First-principles data

pyrite-type lead dioxide by PBE => average volume per atom 14 A^3/atom [experimental value: PbO2 (P42/mnm): volume 13.87 Å³/atom (diffraction)]
alpha-Sr₂CrO₄, start: r²SCAN by spin-polarised G0W0 from r2SCAN (with PBEsol+U's spin-orbit coupling added) => CBM exchange splitting Δ_ex (G₀W₀/r²SCAN + SOC) 0.00 eV, energy of the lowest unoccupied d level above the conduction band minimum (G0W0 on r2SCAN, with SOC) 0.00 eV
ordered Cd₀.₄Zn₀.₆S₀.₆Se₀.₄ [R3m, #160], (11-20)-oriented surface, 7.9 Å thick film by PBEsol (remark: doubtful: it includes the strain energy of another functional's geometry) => γ_surf 0.3 J/m^2
Sm₂VRh₃Si₄ [C222, #21] by r2SCAN => ΔH_f -1.0 eV per atom
copper(I) telluride [R-3m, #166] by rev-vdW-DF2 => net spin moment 0.0 μB per atom
NbMnP [P-62m, #189] by r2SCAN => net spin moment 0.3 μB per atom
GaTeCl [Pca2₁, #29] by r2SCAN+D4 => sliding barrier ΔE_slide 1.80 meV Å⁻²
Sc2S3-type lutetium(III) selenide by HSE06 => calculated bandgap 2.1 eV
SrMnBeAs₂ [P4/nmm, #129] by r2SCAN+rVV10 => average volume per atom 20 A^3/atom
PbSn₄Te₅ [I4/mmm, #139], (100)-plane biaxial strain: +3% by BLYP => calculated bandgap 0.1 eV
AlB2-type scandium diboride by PET-OMAD-S (machine-learned potential) => Hill shear modulus 181.2 GPa, Hill Young's modulus E_H 405.8 GPa, single-crystal elastic constant C11 472.1 GPa, single-crystal elastic constant C12 53.68 GPa, single-crystal elastic constant C13 60.23 GPa, single-crystal elastic constant C33 328.7 GPa [experimental value: Young's modulus 480 GPa (experiment quoted from Levchenko et al.)]
UCr₂Si₂ [I4/mmm, #139] by r2SCAN => average volume per atom 17 A^3/atom [experimental value: volume 16.09 Å³/atom (diffraction)]
barium zinc fluoride [Cmc2₁, #36] by r2SCAN => calculated minimum direct band gap 5.438 eV
thorium dichloride [R-3m, #166] by r2SCAN => optical transmission window width above the lowest-energy plasmon 0.00 eV, width of the spectral range with hyperbolic behavior 1.43 eV, C*_ab 38, CIELAB lightness 69, CIE a* 9, b* value 37
Li2Ba(O2)2 [I-42d] by r2SCAN => average volume per atom 14 A^3/atom
Ca₂Sn₅Sb [P4/mmm, #123], compare: mixture by RPBE against the same mixture => ΔE_RPBE vs. competing-phase mixture 55 meV/atom
mercury tungstate [C2/c, #15] by HSE06 => ΔH_f -1.5 eV per atom [experimental value: formation enthalpy -937 kJ/mol (298 K)]
YScIn₂N₄ [P4mm, #99] by PET-OMat-S (machine-learned potential) => single-crystal elastic constant C44 116.9 GPa, Poisson's ratio (Hill) 0.245, aggregate compressional wave velocity V_P 6.711 km/s, v_t (polycrystal) 3.901 km/s, elastic Debye temperature θ_D 545.8 K
NiOs2O6 [R3] by r2SCAN+U => largest atom-resolved magnetic moment 1.62 μ_B, magnetisation μ_0M 0.23 T
ordered Cd₀.₅Zn₀.₅Se [R3m, #160], in the unit cell of CdZnS₂ by LDA => calculated bandgap 0.9 eV [experimental value: unstrained Cd0.5Zn0.5Se (alloy, F-43m): band gap 2.1 eV (experimental value quoted from Adachi's 2009 compilation)]
HfSSe [P3m1], sheet, 1 layer by LDA => cleavage energy 0.2 J/m^2
LiF [Fm-3m], +2% uniaxial strain along [001] by HSE06@PBE => calculated minimum direct band gap 11.30 eV [experimental value: unstrained LiF (Fm-3m): band gap 13.6 eV (direct, at zone centre)]
NaBa₃Nd₈Pd₄O₂₀ [I4, #79] by r2SCAN (remark: 4f moments left out; the magnetic order is undecided) => largest atom-resolved magnetic moment 0.09 μ_B, magnetisation μ_0M 0.02 T, abs((N_↑ − N_↓)/(N_↑ + N_↓)) at E_F 83 %, energy of the lowest non-ferromagnetic order relative to the ferromagnetic state 5 meV per magnetic atom
Ba₃CoO₅ [I4/mcm, #140] by r2SCAN => calculated bandgap 0.8 eV
ordered MoS₁.₅Se₀.₅, sheet, uniaxially strained by +0.75% along a shortest lattice vector by SCAN (remark: doubtful) => electron affinity 4.2 eV
rock-salt MgSe [Fm-3m], -1.5% uniaxial strain along [110] by PBE => average volume per atom 21 A^3/atom
In₂AlNP₂ [Imm2, #44] by PBEsol => lowest zone-center optical phonon frequency (negative if imaginary) 56.94 cm-1
TlScS2 [R-3m] by r2SCAN+rVV10 => average volume per atom 23 A^3/atom
magnesium indium selenide [P2₁/m, #11] by DD-RSH-CAM with spin-orbit coupling => calculated E_g^dir − E_g (DD-RSH-CAM) 0.00 eV
MgTa₂O₃N₂ [C2/m, #12] by r2SCAN with independent particles and HSE06's gap, where absorption reaches 1 per μm => absorption onset (α = 1 μm⁻¹) 2.88 eV
LuTlPI, sheet by rVV10 (remark: doubtful) => E_vac − E_VBM 5.5 eV
lithium hexachloroniobate [R-3, #148] by r2SCAN+rVV10 => calculated density 2.83 g cm⁻³, E_compound − E_competing phases 21 meV/atom, cohesive energy 3.73 eV per atom